First-principles data

| compound | symmetry | case | theory | remark | result | observed |
|---|---|---|---|---|---|---|
| trigonal Sr3NiNb2O9 (strontium nickel niobate) | P-3m1 | - | r2SCAN+U | - | first-neighbor distance r(Nb–O) 1.91 Å; first-neighbor distance r(Ni–O) 2.04 Å; first-neighbor distance r(Sr–O) 2.81 Å | - |
| cubic ordered Ge0.125Si0.875 | P-43m | electron carriers | r2SCAN + spin-orbit coupling | The undoped crystal's own electrons and holes change the coefficient by 10 μV/K or more up to 10¹⁸ per cm³ at 600 K and up to 10¹⁹ at 900 K, and the second set's often at heavier doping and lower temperature too. Those values, of which some even have their sign reversed, hang on the gap, and on giving electrons and holes the same relaxation time. r2SCAN usually makes a gap too narrow. HSE06 gives these bands a gap of 0.94 eV | maximum PF/τ at 300 K with a Seebeck coefficient of at least 100 μV/K in magnitude 5.4 ×10¹⁰ W/(m K² s); maximum PF/τ at 600 K with a Seebeck coefficient of at least 100 μV/K in magnitude 26 ×10¹⁰ W/(m K² s) | - |
| tetragonal LiLuS2 | I41/amd | - | mTASK | - | calculated minimum vertical band gap 3.523 eV | - |
| CIN | R3m | - | HSE06+BSE | - | ground-state direct-exciton binding energy 2.088 eV; lowest dipole-allowed exciton energy 3.768 eV; RI at 589 nm (incl. excitons) 1.954 | - |
| NaHSe | R-3m | - | PBEsol+D3 | - | volume 18.1 Å³ per atom | - |
| Al2GaTi3 | - | (100)-oriented film, about 8 Å thick ({112} on the underlying tetragonal axes), with Sn for the outermost Al | WC+SOC | - | calculated band-gap energy 0.00 eV | - |
| rhombohedral F6PtZn | R-3 | Pt_Zn, in the growth that favours it most | r2SCAN with HSE06 band edges | further charges may be stable | formation energy E_f of the defect with charge +2 for a Fermi level at the top of the valence band -2.69 eV; formation energy E_f of the defect with charge +1 for a Fermi level at the top of the valence band -1.72 eV; formation energy E_f of the defect with charge 0 for a Fermi level at the top of the valence band 0.36 eV | - |
| Ag2MnF6 | P-3 | - | r2SCAN+U | - | ρ 5.44 g/cm^3; energy relative to competing phases -16 meV per atom | - |
| Pa-3 FeS2(100) on F-43m GaAs(100) | - | - | r2SCAN+rVV10 with HSE06 band edges | - | valence band step from GaAs to FeS2 -1.33 eV; conduction band step from GaAs to FeS2 -0.401 eV | - |
| AlTaO4 | Pbcn | - | r2SCAN | with a line 98% as strong at 155 cm⁻¹ | dominant Raman peak position (120–400 cm⁻¹ window) 365 1/cm | - |
| monoclinic CaO6Pb2W | C2/m | - | HSE06+BSE | - | ground-state direct-exciton binding energy 0.447 eV; lowest dipole-allowed exciton energy 3.113 eV; RI at 589 nm (incl. excitons) 2.607 | - |
| HfGeO4 | I41/a | - | r2SCAN | - | Wulff shape elongation 1; flatness of the equilibrium crystal shape 1.29; relative area of the most exposed facet family in the Wulff construction 22 %; ⟨γ⟩_Wulff 1.52 J m⁻²; energy of formation of a 5 nm nanocrystal -2.703 eV/atom; sphericity of the Wulff shape 0.94 | - |
| rhombohedral Al3Ga2N3P2 | R3m | at 2.5 GPa | SevenNet-0 (machine-learned potential) | without LO-TO splitting | highest Γ-point phonon frequency 693 1/cm | - |
| trigonal Ni8Zn3Zr | P3m1 | - | r2SCAN | - | Bader volume averaged over Zr sites 12.8 Å³; Bader volume averaged over Ni sites 12.1 Å³; Bader volume averaged over Zn sites 12.4 Å³ | - |
| tetragonal Ca2Nb2Ni11Pd | I4/mmm | - | PBEsol | - | N(E) within ~0.4 eV of EF 0.854 states/eV per atom | - |
| rhombohedral BClEu2N2 | R-3m | - | r2SCAN | - | enthalpy of formation -1.69 eV/atom | - |
| rhombohedral Cl8In6Mg | R-3 | - | r2SCAN+rVV10 | - | electron effective mass in the ab plane 2.1 m_e; me* along c 0.96 m_e | - |
| Sr2Pd3Ga4Sn | P-4m2 | - | r2SCAN | - | plasma frequency ωp 4.58 eV; Fermi-surface rms average of vF 5.92 ×10⁵ m/s; electrical resistivity times electron MFP 14.3 ×10⁻¹⁶ Ω m²; plasma frequency along the direction where it is lowest 2.33 eV; maximum plasma frequency 5.37 eV; ρλ product along the best axis 10.4 ×10⁻¹⁶ Ω m² | - |
| hexagonal AuSn(10-10) contact to tetragonal InGaAs2(112) [zincblende (110)] | - | - | r2SCAN+rVV10 with HSE06 band edges | this method failed a lab check: a barrier's change between two metals on one substrate | electron injection barrier 0.16 eV; hole injection barrier 0.40 eV | - |
| rhombohedral LaAlO3 | R-3c | O vacancy | DD-RSH-CAM | further charges may be stable | zero-phonon line (ZPL) for hole capture at q = +1 4.28 eV; Franck–Condon shift for hole capture at charge +1 1.21 eV; average vibrational quantum for hole capture by a center of charge +1 64 meV; lower-bound estimate of the Huang–Rhys parameter S for hole trapping in charge state +1 18.9; classical barrier height Eb for nonradiative h⁺ capture at q = +1 1.94 eV; vertical emission energy for radiative hole capture by the +1 state 3.07 eV | - |
| tetragonal FeSb2 (iron diantimonide) | I4/mcm | - | LDA | - | volume 19.2 Å³ per atom | FeSb2 (Pnnm): volume = 20.32 Å³/atom (diffraction) |
| tetragonal Ni6TaZn | P4/mmm | - | r2SCAN | - | enthalpy of formation -0.27 eV/atom | - |
| tetragonal AlMnRu2 | P4/mmm | - | r2SCAN | - | calculated band-gap energy 0.00 eV | - |
| XA-type AlFe2Ni | - | - | r2SCAN | - | real part of the dielectric function at 633 nm -1.8; Im(ε) at 633 nm 21 | - |
| monoclinic CuInSr | C2/m | - | r2SCAN | - | Fermi-level density of states 0.57 per eV per atom | - |
| cubic CRh3Sm | Pm-3m | - | r2SCAN | - | plasma energy ħω_p 2.5 eV; ⟨v_F²⟩^(1/2) 0.53 ×10⁶ m/s; logarithmic average phonon frequency ω_log 16 meV; α²F(ω)/ω-weighted RMS phonon energy 25 meV; EPC constant λ × second moment of the phonon energy ⟨ω²⟩ 110 meV²; energy below which phonons contribute 50% of the EPC constant λ 16 meV | - |
| trigonal As2BaZn2 | P-3m1 | - | r2SCAN shifted to the HSE06 gap | - | static index of refraction (electronic only) 3.29; electronic contribution to the dielectric constant 10.8; index of refraction at 589 nm 4.22; zero-frequency electronic birefringence Δn(0) 0.024; Δn(589 nm) 0.093; direct absorption edge (α = 1 μm⁻¹) 1.55 eV | - |
| orthorhombic AuCs3Ge4 | Pmmn | - | HSE06@PBE | - | calculated minimum vertical band gap 1.419 eV | - |
| cubic CoGeMnTi | F-43m | - | r2SCAN | - | averaged Ti self-IFC 217 N/m; averaged Mn self-IFC 234 N/m; averaged Co self-IFC 189 N/m; averaged Ge self-IFC 191 N/m | - |
| tetragonal O25Ta9V | I-4 | Si_V | r2SCAN with HSE06 band edges | further charges may be stable | zero-phonon line for electron capture in charge state 0 3.09 eV; reorganization energy for electron capture by the q = 0 defect 1.41 eV; average phonon energy for electron capture in charge state 0 63 meV; lower-bound Huang-Rhys factor for capture of an electron by the defect with charge 0 22.3; classical electron capture barrier ΔEb (initial charge 0) 0.50 eV; photoluminescence peak energy for radiative recombination of a conduction-band electron with the defect in charge state 0 1.68 eV | - |
| triclinic CaO6Sc2V | P1 | at 300 K | r2SCAN+U | - | 50% thermal conductivity accumulation frequency 70 1/cm; 90% thermal conductivity accumulation frequency 192 1/cm | - |
| monoclinic BaCd2K2Te4 | C2/m | - | r2SCAN+rVV10 | - | enthalpy of formation -1.14 eV/atom | - |